| composition | unit cell volume, lab-measured |
|---|---|
| Ba4Cl6O (P63mc, Z = 2, X-ray diffraction) | 644.8 Å³, or 29.31 Å³ per atom |
| Li3Al2 (R-3m, hexagonal axes, Z = 3) | 251 Å³, or 16.73 Å³ per atom |
| GdIn3 (AuCu3 type, Pm-3m, Z = 1, X-ray diffraction) | 97.99 Å³, or 24.50 Å³ per atom |
| CoCr2O4 (cubic spinel, Fd-3m, Z = 8, ceramic, X-ray diffraction) | 577.6 Å³, or 10.31 Å³ per atom |
| NdOF (rhombohedral, R-3m, 18 atoms per cell, hexagonal axes) | 266.6 Å³, or 14.81 Å³ per atom |
| BaCu8P4 (I4/m, Z = 2, diffraction) | 402.8 Å³, or 15.49 Å³ per atom |
| NaIO3 (Cmmm, 10 atoms per cell, diffraction) | 148.3 Å³, or 14.83 Å³ per atom |
| ZrS2 (hexagonal, P-3m1, Z = 1) | 67.58 Å³, or 22.53 Å³ per atom |
| K2NaRhF6 (Fm-3m, 40 atoms per cell, diffraction) | 584.7 Å³, or 14.62 Å³ per atom |
| SrSe (Fm-3m, 8 atoms per cell, diffraction) | 241.8 Å³, or 30.23 Å³ per atom |
| Li3Cu2O4 (C2/m, Z = 2, diffraction) | 175.3 Å³, or 9.74 Å³ per atom |
| NdRu4B4 (I41/acd, 72 atoms per cell, X-ray diffraction) | 849.9 Å³, or 11.80 Å³ per atom |